DFT results

formula	space group	theory	incompressibility [GPa]	experiment
InAu2Lu	Fm-3m	DFT-r2SCAN	109	bulk modulus = 112.5 GPa (powder)
xenotime-type ScAsO4	-	PET-OMAD-S (machine-learned potential)	148	-
KAsF6	R-3	DFT-r2SCAN	21	-
VWN2	P-6m2	MACE-MPA-0 (machine-learned potential)	336	-